Potassium
Electron affinity: 0.50 eV

Rubidium
Electron affinity: 0.49 eV

Molybdenum
Electron affinity: 0.75 eV

Tellurium
Electron affinity: 1.97 eV

Ruthenium
Electron affinity: 1.05 eV

Argon
Electron affinity: no stable anion

Zinc
Electron affinity: no stable anion

Astatine
Electron affinity: 2.42 eV

Antimony
Electron affinity: 1.05 eV

Gold
Electron affinity: 2.31 eV